With r²SCAN, we obtain for TiCr₂S₄ in C2/m, no. 12 a bulk modulus B of 77.9 GPa. With Boltzmann equation in the hybrid HSE06, we obtain for In2AlP3 in Cc (temperature: 300) an average lattice thermal conductivity at room temperature from the Boltzmann transport equation (HSE06) of 28.96 W/mK, a smallest principal value of the lattice thermal conductivity tensor at room temperature (HSE06) of 28.3 W/mK, a max/min LTC anisotropy at room temperature (DFT-HSE06 + BTE) of 1.04, a mean frequency-normalised phonon linewidth at room temperature from HSE06 Boltzmann transport of 0.54 % and a κC/(κP + κC) at room temperature (phonon BTE, HSE06) of 0.21 %. Calculations on AlRhSc₄ in F4̄3m, no. 216 with r²SCAN yield a dip position in the reflection spectrum of 410 nm and a dip reflectance of 44 %. With r²SCAN+rVV10 with HSE06 band edges, we obtain for P21/c La2Si2O7(001) on P4/nmm LaCuOS(001) a hole barrier from La₂Si₂O₇ into LaCuOS of -2.94 eV and an electron barrier from LaCuOS into La₂Si₂O₇ of 1.15 eV. With vdW-DF-C09, we obtain for Cu₃AgCo in R3m, no. 160 a mean density of states in a window of roughly ±0.2 eV centred on EF of 0.597 states/eV per atom, a DOS spin polarization near EF of -49.25 % and a maximum site-projected spin moment of 1.555 μB. Calculations on Au₂BaSiS₄ in I222, no. 23 with r²SCAN + SOC yield an intrinsic Seebeck coefficient at 600 K of -190 μV/K and an intrinsic Seebeck coefficient at 900 K of -137 μV/K. Calculations on Nᵢ in TiMg₄N₄ in P1̄, no. 2 (optimal growth conditions for forming the defect) with r²SCAN with HSE06 band edges (remark: further charges may be stable) yield a formation energy with the Fermi level at midgap of 2.84 eV. With r²SCAN with HSE06 band edges, we obtain for Bi_Pb in Pb₂BO₃Br in P321, no. 150 (optimal growth conditions for forming the defect) (remark: further charges may be stable) a formation energy with the Fermi level at midgap of 0.51 eV. Calculations on BiPt₄Pd₄ in I4/mmm, no. 139 with r²SCAN yield a 450 nm reflectance of 65 %, a 550 nm reflectance of 67 %, a 633 nm reflectance of 71 % and a 650 nm reflectance of 71 %. With r²SCAN, we obtain for Cu₃SrGe₂ in C2/m, no. 12 a spectral extent of optical hyperbolicity of 0.00 eV and an average interband ε₂ between 800 and 2500 nm of 26. Calculations on Re₂Nb₃TiB₄ in Amm2, no. 38 (species: O2) with r²SCAN yield an energy release (−ΔE) on reactive uptake of O₂ of 8.44 eV per molecule and a first-step O₂ uptake by mass of 1.7 %. With r²SCAN, we obtain for TaMgF₆ in P1̄, no. 2 a net magnetization of 0.12 Bohr magnetons per atom. With r²SCAN, we obtain for YMgScS4 in Imma an energy spacing of the two uppermost valence bands of 0.00 eV. Calculations on Sc₅Sb₄S in I4/mmm, no. 139 with r²SCAN yield a Sc 3d electron count per atom (filled states) of 1.8, a scandium 3d band centre (filled states only, Fermi level at zero) of -2.62 eV, a Sb 5s electron count per atom (filled states) of 1.6, an antimony 5s band centre (filled states only, Fermi level at zero) of -9.67 eV, a Sb 5p electron count per atom (filled states) of 4.0 and an antimony 5p band centre (filled states only, Fermi level at zero) of -2.79 eV. With r²SCAN, we obtain for Ti₃NSe in Cmcm, no. 63 an interband ε2 at 0.5 eV of 47, an interband ε2 at 0.75 eV of 49, an interband ε2 at 1 eV of 47, an interband ε2 at 1.25 eV of 34, an interband ε2 at 1.5 eV of 26 and an interband ε2 at 2 eV of 21. Calculations on CrRb₂F₆ in Fm3̄m, no. 225 with HSE yield a computed bandgap of 3.35 eV. Calculations on half-Heusler CoHfSb with r²SCAN yield a largest squared electromechanical coupling factor for thickness-shear vibration of 0.6 %, a largest thin-film piezoelectric coefficient e31,f of 0.39 C m⁻² and a maximum energy harvesting figure of merit of 0.71 GPa. Calculations on GaNiDy₃Se₇ in P6₃, no. 173 with r²SCAN yield a r.m.s. amplitude of thermal vibration of Se along the c-axis at T = 298 K of 0.093 Å and a √⟨u_⊥c²⟩ of Se at 298 K of 0.095 Å. Calculations on FeKO₂ in Pbca, no. 61 with vdW-DF-cx yield a heat of formation of -1.60 eV/atom. When it is measured, the formation enthalpy is -691 kJ/mol (298 K, thermochemical tables). With r²SCAN, we obtain for Sn₃AuPd₄Ca₂ in P4̄m2, no. 115 a 450 nm reflectance of 46 %, a 550 nm reflectance of 59 %, a 633 nm reflectance of 70 % and a 650 nm reflectance of 71 %. Calculations on Ti4ZnInC2 in P-6m2 with r²SCAN yield a real dielectric function ε1(633 nm) of 7.1 and an Im(ε) at 633 nm of 15. With GGA-PBEsol, we obtain for MgScIr4 in F-43m a ρ of 14.26 g/cm^3, a mean nearest-neighbour (NN) spacing of 2.731 Å, a unit cell dimension a of 7.309 Å and a Sc-site bond length averaged over the 16 nearest neighbours of 3.064 Å. With r²SCAN, we obtain for V_Y⁰ (site 1 of 3) in Y₅CN₄ in R3̄m, no. 166 (calculated in a cell of 30 atoms) an average outward breathing displacement of the defect's nearest neighbours of 0.217 Å and a max. displacement of host atoms of 0.217 Å. With r²SCAN, we obtain for AlTaMg₂B₈ in P6/mmm, no. 191 a partial DOS of Ta 5d states at EF per eV and Ta atom of 0.67, a partial DOS of Al 3p states at EF per eV and Al atom of 0.052 and a partial DOS of B 2p states at EF per eV and B atom of 0.12.